Zn2Nd [Imma] by DFT (PBEsol) -> formation energy -0.36 eV per atom
Rb2O [P-3m1] by rev-vdW-DF2 -> formation energy -1.03 eV per atom; vs lab value: Rb2O (Fm-3m): formation enthalpy -339 kJ/mol (298 K, Kubaschewski thermochemical tables)
Al2La6As7 [R-3] by r2SCAN meta-GGA -> formation energy -1.52 eV per atom
epsilon-HfH2 [I4/mmm] by DFT-LDA (remark: doubtful: it includes the strain energy of another functional's geometry) -> formation energy -0.77 eV per atom; vs lab value: formation enthalpy -142 kJ/mol (H2 reaction calorimetry at 334 K)